Pt2NiTe4 [C2/m, #12]; r²SCAN; ρλ product along the least favorable axis: 23.4 ×10⁻¹⁶ Ω m²
GaY4I5 [C2/m, #12]; r²SCAN+rVV10; Y 4d orbital occupancy per atom: 2.1; occupied Y 4d band center relative to the Fermi level: -2.86 eV; Ga 4s orbital occupancy per atom: 1.2; occupied Ga 4s band center relative to the Fermi level: -6.28 eV; Ga 4p orbital occupancy per atom: 2.7; occupied Ga 4p band center relative to the Fermi level: -1.49 eV
W17O47 [P2/m]; r²SCAN+U (remark: One compound that might be among its lowest competing phases, W8O21 (from the Materials Project, space group Pbam, with 116 atoms in its primitive cell), went uncalculated, so the energy above the hull may be too low); energy above the convex hull: 0.0 meV/atom
Lu2Te4O11 [C2/c]; r²SCAN; energy above the convex hull: 0.0 meV/atom; E_coh per atom: 4.85 eV atom⁻¹; D_calc: 7.16 g/cm^3; energy of formation including the spin-orbit interaction: -1.950 eV atom⁻¹
Cu2BaGeS4 [P3121, #152]; GW (G0W0 from r²SCAN); VBM quasiparticle weight Z: 0.71; Z_CBM: 0.78
PtSi2 [Fm-3m], (110) surface; r²SCAN; specific surface energy: 0.95 J/m2
PbSrCl6 [R-3m, #166]; r²SCAN+D3(BJ); computed Eg: 1.37 eV
cubic zinc telluride, Zn interstitial; r²SCAN+rVV10 with HSE06 band edges; luminescence band width at room temperature for capture of a hole by the defect with charge 0: 0.22 eV
ScTiCu [P4/nmm]; r²SCAN; Sc 3d orbital occupancy per atom: 1.9; occupied Sc 3d band center relative to the Fermi level: -1.21 eV; Ti 3d orbital occupancy per atom: 3.0; occupied Ti 3d band center relative to the Fermi level: -1.38 eV; Cu 3d orbital occupancy per atom: 9.7; occupied Cu 3d band center relative to the Fermi level: -3.50 eV
Zn3SeTe2 [C222], -1.5% biaxial strain in the (001) plane; r²SCAN; harmonic mean of the directional hole effective masses: 0.317 m_e; E(ε) − E(0): 3.511 meV/atom; direction-averaged in-plane stress σip (positive for tension): -1.556 GPa
MnSn4 [Fmmm]; MACE-MPA-0 (machine-learned potential); shear modulus (VRH average): 22.85 GPa; VRH-averaged elastic modulus E: 57.48 GPa; Voigt-Reuss-Hill Poisson ratio ν_VRH: 0.258; speed of sound (longitudinal, polycrystalline): 3.172 km/s; vt (polycrystal): 1.812 km/s; elastic Debye temperature θD: 204.3 K
Nb5TaN6 [R32, #155]; SevenNet-l3i5 (machine-learned potential); B0: 338 GPa
ZrMgN2 [I41/amd, #141], (001) facet; the study of adsorption in HSE06+D4 (starting from r²SCAN's structures) (remark: at this coverage); energy change on hydrogen adsorption using the HSE06 hybrid functional with Grimme's D4 dispersion: 0.12 eV
Li2CuAsO7C [P21/m, #11]; r²SCAN; mean Li Bader volume: 3.5 Å³; mean Cu Bader volume: 8.6 Å³; mean C Bader volume: 3.3 Å³; mean As Bader volume: 7.6 Å³; mean O Bader volume: 15.6 Å³
RuFeP [Pnma, #62]; r²SCAN; log-log slope of magnetic moment versus volume: 2.81; incompressibility K: 211 GPa
hP16-tungsten triboride; r²SCAN; stiffness coefficient c11: 667 GPa; stiffness coefficient c12: 106 GPa; stiffness coefficient c13: 168 GPa; stiffness coefficient c33: 489 GPa; stiffness coefficient c44: 275 GPa
InGaNAs [Pmn21, #31]; r²SCAN; unit cell dimension a: 3.778 Å; b-axis lattice constant: 7.472 Å; lattice parameter c: 5.311 Å; D_calc: 6.058 g/cm^3; mean NN distance: 2.121 Å
PtSnTi2S8 [P2/m, #10], +0.5% isotropic strain within the (001) plane; rev-vdW-DF2; volume per atom: 20.0 Å³/atom
Au2Pd15Sr2 [R-3m, #166]; r²SCAN; volume per atom: 17.4 Å³/atom
Y4In5Ga2 [P2/m]; r²SCAN; wavelength of the dip in reflectivity: 500 nm; dip reflectivity R_dip: 52 %
N2H8CrCl6 [Fm-3m, #225]; r²SCAN+U+rVV10; volume per atom: 13.3 Å³/atom
spinel Sc2CdS4; r²SCAN; square root of the per-axis mean-square displacement (MSD) of Cd at 298 K: 0.105 Å; square root of the per-axis mean-square displacement (MSD) of Sc at 298 K: 0.097 Å; square root of the per-axis mean-square displacement (MSD) of S at 298 K: 0.094 Å
zirconium nitride bromide (ZrNBr) [R-3m, #166]; diffusion Monte Carlo on cohesion (with LDA's fixed nodes, against r²SCAN+rVV10); ΔE_coh (DMC − DFT): -0.04 eV atom⁻¹
Ga2Pd8Te [C2/m, #12]; r²SCAN; volume per atom: 15.8 Å³/atom